Simulation summary

Cu4Ni4Rh (100) surface in No. 139, thickness t = 7.6 Å by r2SCAN+rVV10 => magnetic moment 0.42 μB/atom
Pd12CrSb3 in No. 123 by DFT-r2SCAN => magnitude of the Cr spin magnetic moment with spin-orbit coupling 3.59 μ_B
Sn2Fe in No. 123 by DFT-r2SCAN => V/N 20.7 Å3/atom; vs measured: Sn2Fe (I4/mcm): volume = 18.97 Å³/atom (diffraction)
BaSeO3 in Pnma by r2SCAN shifted to the HSE06 gap => photon energy at which the direct absorption coefficient reaches 1 μm⁻¹ 5.53 eV, calculated onset energy in excess of the band gap E_g 0.08 eV, photon energy at which the direct absorption coefficient reaches 10 μm⁻¹ 5.68 eV, absorption coefficient at 589 nm from direct transitions 0.00 per μm, ideal solar conversion efficiency of a 0.5 micron thick PV cell without phonon-assisted absorption 0.0 %
In2Ag3La in No. 65 by SOGGA => V/N 21.6 Å3/atom
WMg3N4 in No. 31 by DFT-HSE06 => magnetic moment 0.00 μB/atom
NbGaO4 in No. 82 by mBEEF => formation enthalpy -2.59 eV/atom
SrCaGe (100) covered by LiI (100) by r2SCAN+rVV10 with HSE06 band edges => hole barrier from the film into the substrate -3.18 eV, electron barrier from the substrate into the film 0.932 eV
Cu3La2 in No. 64 by DFT-r2SCAN => L* 83, CIE 1976 a* coordinate -1, b* value 10, C* 10
Mg3Ni2Pd in P4/mmm by DFT-r2SCAN => formation enthalpy -0.29 eV/atom
ZnZr3O in No. 63 by DFT-r2SCAN => electrical resistivity along the a axis at 300 K 28 uOhm cm, ρ (I ∥ b) at 300 K 160 uOhm cm, ρ (I ∥ c) at 300 K 80 uOhm cm
ZrV2N in P4/nmm by SG4 => V/N 12.8 Å3/atom
In2ScLuN4 in No. 65 by DFT-HSE06 => frequency of the lowest Γ-point optical mode (negative values denote imaginary frequencies) 104.5 cm⁻¹
Ga4N3P in No. 215 by DFT-PBEsol => V/N 13.3 Å3/atom
MgSb2Te4 in No. 166 by r2SCAN shifted to the HSE06 gap with spin–orbit coupling => calculated onset energy in excess of the band gap E_g 0.15 eV, photon energy at which the direct absorption coefficient reaches 10 μm⁻¹ 1.25 eV, absorption coefficient at 589 nm from direct transitions 61 per μm, ideal solar conversion efficiency of a 0.5 micron thick PV cell without phonon-assisted absorption 13.0 %
Au4In2AlSn3 in P3m1 by DFT-r2SCAN => principal EFG component V_zz at the Al site -0.09 ×10²¹ V/m², Al quadrupolar asymmetry parameter η_Q 0.00, magnitude of C_Q(Al) 0.304 MHz, maximum aluminum nuclear quadrupole resonance (NQR) frequency 0.091 MHz
ordered Cd0.5Zn0.5SiP2 in No. 82 by DFT-r2SCAN (remark: signs depend on the cell's orientation) => SHG coefficient d14 66.8 pm/V, SHG coefficient d31 -1.57 pm/V
In3Tl2KF12 in No. 166 by DFT-r2SCAN => energy above the ground-state hull 19 meV/atom, energy of cohesion 3.93 eV/atom, density ρ 5.23 g/cc, DFT+SOC formation energy -2.641 eV/atom
RbNa2CeF6 in R3 by r2SCAN+U => energy above the ground-state hull 70 meV/atom, density ρ 3.85 g/cc
ordered FeGe0.5Si0.5 in No. 123, antimony-on-silicon substitution, 1/8 substitution by r2SCAN+SOC (remark: doubtful: the average over energy may be far from the value at the Fermi level itself, and can even change the other way) => density of states N(E) averaged over approximately E_F ± 0.4 eV 0.596 states/eV per atom
C13H14N2O4 in No. 4 by r2SCAN+rVV10 => splitting of the top two valence bands 0.12 eV
ZnMg8Sr3 in No. 160 by DFT-r2SCAN => formation enthalpy 0.00 eV/atom
AuFe2MnN in No. 123 by DFT-r2SCAN => V/N 12.1 Å3/atom
CrP2O8 in No. 15 by DFT-r2SCAN => magnetisation μ_0M 0.17 T
AuMoZr2 in No. 123 by DFT-r2SCAN => density of states N(E) averaged over approximately E_F ± 0.2 eV 0.708 states/eV per atom, average Fermi velocity 4.316 10⁵ m/s, Voigt–Reuss–Hill shear modulus 40.81 GPa, Hill Young's modulus E_H 112.1 GPa, elastic modulus C11 234.8 GPa, elastic modulus C12 116.9 GPa
Ba2PCl in No. 166 by r2SCAN+rVV10 => Pugh's ductility index (B/G) 1.73, longitudinal sound velocity 3.73 km/s, transverse sound velocity 2.13 km/s, mean acoustic wave velocity 2.37 km/s, Debye temperature θ_D 216 K, minimum phonon thermal conductivity 0.42 W m-1 K-1
K3AgS2O8 in No. 164 by DFT-r2SCAN => average Bader charge of K 0.89 e, average Bader charge of Ag 0.79 e, average Bader charge of S 4.04 e, average Bader charge of O -1.44 e
Cu2Br3F in C2/m by r2SCAN+U+rVV10 => energy above the ground-state hull 88 meV/atom, density ρ 4.70 g/cc
Al4GeO8 in No. 12, temperature: 300 by DFT-HSE06 => c-axis κ_l at T = 300 K obtained by solving the BTE at the HSE06 level 19.75 W m-1 K-1
ZnSiS in No. 156 by r2SCAN+rVV10 => calculated E_g 0.00 eV
In2SiSeS2 in P-1 by r2SCAN+rVV10 => E_exf per unit area 23.4 meV Å⁻², exfoliation energy 102 meV/atom, ionisation energy I of the free-standing layer 5.29 eV, single-layer electron affinity 2.93 eV
ZnCaOS in No. 186, aluminum-on-zinc substitution by DFT-HSE06 (remark: further charges may be stable) => (1+/1-) transition level above the valence band 4.00 eV, (1+/1-) transition level below the conduction band 0.04 eV